First-principles data

formula & symmetry & theory & result & measured \\
\hline
AgZnVO4 & I-4 & HSE06 & high-frequency dielectric constant 3.53; refractive index 1.88; linear birefringence 0.078; R (below Eg) 0.093; electronic dipole polarizability 11.7 Å³ per formula unit & - \\
gallium(II) sulfide & R3m & HSE06 & high-frequency dielectric constant 5.72; refractive index 2.39; linear birefringence 0.320; R (below Eg) 0.168; electronic dipole polarizability 6.29 Å³ per formula unit & GaS (P63/mmc): electronic permittivity = 7.2 (in the basal plane, at 295 K, by far-infrared transmission, on a single crystal), refractive index = 2.715 (at 633 nm) \\
AgAlGeS4 & I-4 & r2SCAN & high-frequency dielectric constant 5.28; ε_ionic 2.54; refractive index 2.30; linear birefringence 0.004; R (below Eg) 0.155; electronic dipole polarizability 22.3 Å³ per formula unit & - \\
W3MoSe4S4 & P-6m2 & HSE06 & high-frequency dielectric constant 11.2; refractive index 3.34; linear birefringence 1.340; R (below Eg) 0.291; electronic dipole polarizability 42.8 Å³ per formula unit & - \\
BaSiF6 & Fm-3m & HSE06 & high-frequency dielectric constant 1.72; refractive index 1.31; linear birefringence 0.000; R (below Eg) 0.018; electronic dipole polarizability 7.27 Å³ per formula unit & - \\
Na2PdSe2 & Cmc21 & HSE06 & high-frequency dielectric constant 6.64; refractive index 2.58; linear birefringence 1.012; R (below Eg) 0.194; electronic dipole polarizability 17.5 Å³ per formula unit & - \\
Zr11VO24 & P1 & r²SCAN+U and HSE06 & high-frequency dielectric constant 4.60; ε_ionic 15.1; refractive index 2.14; linear birefringence 0.063; R (below Eg) 0.132; electronic dipole polarizability 54.9 Å³ per formula unit & - \\
K3NaFe2O8 & P-3m1 & HSE06 & high-frequency dielectric constant 2.83; refractive index 1.68; linear birefringence 0.006; R (below Eg) 0.065; electronic dipole polarizability 19.5 Å³ per formula unit & - \\
La3CrN5 & I4/mcm & HSE06 & high-frequency dielectric constant 8.45; refractive index 2.91; linear birefringence 0.116; R (below Eg) 0.238; electronic dipole polarizability 22.6 Å³ per formula unit & - \\
KNaTeO3·3H2O & P31c & HSE06 & high-frequency dielectric constant 2.54; refractive index 1.59; linear birefringence 0.043; R (below Eg) 0.052; electronic dipole polarizability 13.2 Å³ per formula unit & - \\
EuPS3 & P21/c & HSE06 & high-frequency dielectric constant 4.95; refractive index 2.22; linear birefringence 0.031; R (below Eg) 0.144; electronic dipole polarizability 15.8 Å³ per formula unit & - \\
LiMgGaF6 & P42nm & r²SCAN0 & high-frequency dielectric constant 1.99; lowest zone-centre optical mode frequency 81 cm-1; ω_max(Γ) with LO–TO splitting 645 cm-1 & - \\